DFT results

We ran r²SCAN on monoclinic Y3Cu2In4 (C2/m) and found that its calculated energy band gap is 0.00 eV.
When tetragonal Sc6NiCu (I4/mmm) is calculated with r²SCAN, the calculated energy band gap is 0.00 eV.
When monoclinic AuInAs2 (P2/m) is calculated with HSE06, the calculated energy band gap is 0.00 eV.
When cubic Fr2LiCeI6 (Fm-3m) is calculated with r2SCAN+U, the calculated energy band gap is 2.08 eV.
When MgTi2O2(PO4)2 (P21/c) is calculated with GW (G0W0@r2SCAN), the calculated energy band gap is 6.02 eV. Experimentally, it has a band gap of 3.37 eV (powder, diffuse reflectance).
We ran HSE06 on rhombohedral MgCd2WO6 (R3) (applied [0001]–[11-20] shear of +1.5%) and found that its calculated energy band gap is 4.03 eV.
We ran HSE06 on orthorhombic ordered SnS0.25Se0.5Te0.25 (Cmmm) and found that its calculated energy band gap is 0.00 eV.
When Eu2VO4(CO3) (P-1) is calculated with HSE06, the calculated energy band gap is 0.13 eV.